Simulation summary

Formula; Space group; System; Theory; Result; experiment
half-Heusler ScPtSb; #216; -; PBEsol; cell volume per atom 21 Å3/atom; -
cubic Heusler Rh2CoSn; -; -; r2SCAN; "ρ 10.82 g/cm^3; energy relative to the most stable decomposition products 17 meV atom⁻¹; cohesive energy 4.98 eV/atom; DOS at the Fermi level 0.44 per eV per atom"; -
Na4CuNi3O8; C2/m; -; r2SCAN+U; "ρ 4.74 g/cm^3; energy relative to the most stable decomposition products 26 meV atom⁻¹"; -
fluorite-type AuIn2; -; +2% uniaxial strain along [110], other dimensions held; PBEsol; theoretical band gap E_g 0.0 eV; unstrained AuIn2 (Fm-3m): band gap 0 eV (a metal, no gap)